Computed values

r2SCAN predicts that tetragonal AuCu₅Al₂ in I4/mmm has a density of states within about 0.2 eV of the Fermi level of 0.299 states/eV per atom.
r2SCAN gives orthorhombic Sr₃Pd₂Al₂ in Pbcm an electrons per atom (filled shells, Pd 4d) of 9.5, a band centre from the Fermi level (filled shells, Pd 4d) of -3.10 eV, an electrons per atom (filled shells, Al 3p) of 2.8 and a band centre from the Fermi level (filled shells, Al 3p) of -1.60 eV.
HSE06 predicts that Nb on W's site in amorphous WO3 (mean over sites) (remark: this method failed its lab check; a learned potential made the glass) has a transition level above valence band (0/-1) of 1.20 eV and a transition level below conduction band (0/-1) of 2.56 eV.
r2SCAN predicts that the (001) triclinic Na₃MgHP₂O₈ surface in P1̄ (terminated by half a layer of NaH over O) has an outer atoms move out from slab middle (H) of -0.35 Å and an outer atoms move out from slab middle (Na) of -0.30 Å.
r2SCAN with HSE06 band edges predicts that antisite titanium on the lanthanum sublattice in monoclinic La₂Ti₂O₇ (2a site at (0.35, 0.54, 0.89)) (remark: further charges may be stable) has a unpaired electrons (charge +1) of 0.00 and a unpaired electrons (charge 0) of 1.
r2SCAN gives hexagonal Y₁₀NiCd₃ in P6₃/mmc a field gradient Vzz (Ni) of 10.3 ×10²¹ V/m², a field gradient's asymmetry (Ni) of 0.00, a quadrupole coupling size (Ni) of 40.2 MHz, a highest NQR line (Ni) of 20.1 MHz, a field gradient Vzz (Cd) of 5.86 ×10²¹ V/m² and a field gradient's asymmetry (Cd) of 0.32.
HSE06 predicts that SrSnN2 in R-3m has a theoretical least direct gap of 2.22 eV and a theoretical band gap with spin-orbit coupling of 2.22 eV.
r2SCAN predicts that a neutral oxygen vacancy in monoclinic Ba₂Si₃O₈ in P2₁/c (lattice site 4e, (x, y, z) = (0.5, 0.65, 0.71), at the O-rich chemical potential) has a formation energy of 5.54 eV.
r2SCAN+U gives monoclinic KCr₂ThO₈ in C2 (remark: One compound that might be among its lowest competing phases, K2Cr7Th3O38 (space group Ama2, with 100 atoms in its primitive cell), went uncalculated, so the energy above the hull may be too low) an energy above hull of 107 meV/atom.
RPBE predicts that orthorhombic Ba₂YInTe₅ in Cmc2₁ has a lattice constant a of 4.630 Å, a lattice constant b of 21.047 Å and a lattice constant c of 14.555 Å. Measurements on it find a = 4.514, b = 20.087, c = 14.093 Å (153 K, X-ray diffraction, on the paper's own axes).
r2SCAN+rVV10 predicts that triclinic Nb₆SI₉ in P1̄ has a nearest neighbours (Nb–S) of 2.44 Å and a nearest neighbours (Nb–I) of 2.83 Å.
HSE06 predicts that dysprosium incorporated on the copper sublattice in monoclinic CuGaOS in P2₁/c (remark: further charges may be stable; 4f levels left out) has a transition level above valence band (+2/+1) of 1.22 eV, a transition level below conduction band (+2/+1) of 0.12 eV, a transition level above valence band (+1/0) of 1.31 eV and a transition level below conduction band (+1/0) of 0.03 eV.
r2SCAN predicts that cubic MgTaRh₂ in Fm3̄m has a formation energy of -0.60 eV per atom.
HSE06 predicts that orthorhombic YAuOTe in Cmme has a theoretical smallest direct gap of 1.287 eV.
r2SCAN, without spin-orbit coupling, averaged at 300 K, over all directions predicts that trigonal Ni₂SiO₆ in P3̄1m has a mean hole mass of 2.27 mₑ.
r2SCAN+rVV10 predicts that trigonal Nb₂CSe₂ in P3̄c1 has a barrier to sliding of 0.18 meV/Å² and a barrier to sliding, at the harder gap if there are two of 0.18 meV/Å².